| formula | space group | system | theory | remark | result | experiment |
|---|---|---|---|---|---|---|
| aluminum monosulfide (AlS) | P6_3/mmc | - | r2SCAN+rVV10 | - | nearest-neighbour bond length d(Al–S) 2.31 Å | - |
| carbon diselenide (CSe2) | P4_2/mnm | under 1.5 GPa pressure | r2SCAN+rVV10 | - | unit cell dimension a 5.183 Å; lattice parameter c 5.758 Å; theoretical density 3.650 g/cc; nearest-neighbor distance averaged over all atoms 1.688 Å; shortest Se nearest-neighbour distance 1.688 Å; distance from Se to its farthest first-shell neighbor 1.688 Å | - |
| Im-3m W(110) on Fd-3m YPt2(110) | - | - | r2SCAN+rVV10 | - | work of separation per unit area 4.25 J/m^2; closest atomic contact across the interface 2.49 Å; Φ(W) − Φ(YPt2) 0.619 eV | - |
| lutetium scandium oxide Lu3ScO6 | R-3 | temp. 300 K | r2SCAN | - | 50% quantile of the κL-weighted phonon frequency distribution for a 100 nm grain size 72 cm^-1; 90% quantile of the κL-weighted phonon frequency distribution for a 100 nm grain size 142 cm^-1 | - |
| silver manganese gallium selenide Ag2MnGaSe4 | I-4 | - | HSE06 | - | computed single-spin-channel band gap 2.65 eV | - |
| radium indium phosphide RaIn2P2 | P6_3/mmc | substitutional lead impurity at the indium site, 1-in-12 replacement | r2SCAN | doubtful | energy of substitution 1.15 eV | - |
| potassium lanthanum cerium selenide K3La2CeSe6 | C2/m | - | r2SCAN+rVV10 | - | mean K Bader volume 21.8 Å^3; mean La Bader volume 22.3 Å^3; mean Ce Bader volume 21.6 Å^3; mean Se Bader volume 41.2 Å^3 | - |
| Cu2AuAsSe4 | I-42m | - | r2SCAN | - | αs (opaque sample) 62 %; visible transmittance T_vis at a film thickness of 10 nm 35 %; width of the photon-energy range with hyperbolic dispersion 0.00 eV; absorptive part ε2 of the interband dielectric function averaged from 800 to 2500 nm 19 | - |
| Nb2Mo2AgCu3 | P4mm | +0.8% biaxial strain in the (001) plane | PBEsol | - | mean atomic volume 15.0 Å³/atom | - |
| lanthanum platinum boride LaPt2B | P6_222 | - | PBEsol + spin-orbit coupling | - | TCR at room temperature 0.36 % per K; electrical resistivity at 77 K 12 μΩ·cm; ρ_wire (8 nm, 300 K, best of three axes) 59 μΩ·cm; electronic mean free path λ at room temperature weighted by contribution to the current 5.1 nm; Drude momentum relaxation time at room temperature 13 fs; electron thermal conductivity ke at room temperature (WF law) 12 W/m-K | - |
| Fm-3m Ag(110) on R-3c InBO3(10-11) | - | - | r2SCAN+rVV10 | - | closest atomic contact across the interface 2.19 Å; interface dipole potential step ΔV -0.374 eV | - |
| Zr3TaTe8 | R-3m | - | r2SCAN+D3(BJ) | - | unit cell dimension a 7.787 Å; lattice parameter c 21.00 Å | - |
| Cu2KICl2 | P2_1/m | - | r2SCAN+rVV10 | - | energy separation between the two highest valence bands 0.00 eV | - |
| cesium rubidium tin fluoride Cs2RbSnF6 | R-3m | - | r2SCAN | - | electric field gradient Vzz at Rb -1.73 ×10²¹ V/m²; (Vxx − Vyy)/Vzz at the Rb site 0.00; Rb quadrupolar coupling magnitude 5.58 MHz; highest NQR transition frequency for Rb 2.79 MHz | - |
| tin(IV) fluoride (SnF4) | C2/c | under 3 GPa pressure | r2SCAN+D3(BJ) | - | mean atomic volume 10.8 Å³/atom | SnF4 (I4/mmm) at ambient pressure: volume = 13.01 Å³/atom (diffraction) |
| Nd4Cu2O7 | C2/m | - | r2SCAN | - | heat of formation -2.88 eV/atom | - |
| calcium scandium neptunium oxide CaScNpO6 | P-31c | - | r2SCAN | - | convex hull distance ΔE_hull 72 meV/atom; atomisation energy per atom 6.23 eV/atom; theoretical density 5.48 g/cc; energy of formation including the spin-orbit interaction -3.215 eV/atom | - |
| LaCrSe3 | Pnma | at 600 K | r2SCAN | - | phonon thermal conductivity in the a direction inside one 100 nm grain 1.1 W/m-K; single-grain lattice thermal conductivity κl (b axis, 100 nm grain) 2.0 W/m-K; intragrain lattice thermal conductivity along c for a grain size of 100 nm 1.0 W/m-K | - |
| InSeO4F | C2/m | - | r2SCAN | - | computed dE_g^dir/d ln V -2.79 eV; bulk modulus of elasticity 35.9 GPa | - |
| trigonal SnSe2(0001)/orthorhombic Ag2SeO4(001) | - | - | r2SCAN+rVV10 with HSE06 band edges | - | hole barrier from SnSe2 into Ag2SeO4 -0.0280 eV; electron barrier from Ag2SeO4 into SnSe2 -0.794 eV | - |
| calcium chromium oxide CaCrO2 | P4/mmm | - | derived from the RPA on the spins' coupling (on r2SCAN+U's orbitals) | - | EFM − E_AFM for the lowest antiparallel configuration (RPA) 359 meV per magnetic atom | - |
| KSbSe2 | P-1 | - | rev-vdW-DF2 | - | unit cell dimension a 6.447 Å; b lattice parameter 6.428 Å; lattice parameter c 12.488 Å; α 99.02 deg; β 99.05 deg; γ 102.61 deg | - |
| Ag-Cu-Ni-Sn compound AgCu4NiSn2 | Pmm2 | uniaxially strained by -1% along [010] | r2SCAN | - | DOS within ~0.2 eV of EF 0.340 states/eV per atom; strain-induced change in total energy 0.473 meV/atom; uniaxial normal stress (compression negative) -1.083 GPa | - |
| Ca-Ru-Ir-Sn compound Ca2RuIrSn4 | Amm2 | - | r2SCAN | - | stiffness coefficient c11 113 GPa; stiffness coefficient c12 84.7 GPa; stiffness coefficient c13 50.6 GPa; stiffness coefficient c22 146 GPa; stiffness coefficient c23 48.9 GPa; stiffness coefficient c33 116 GPa | - |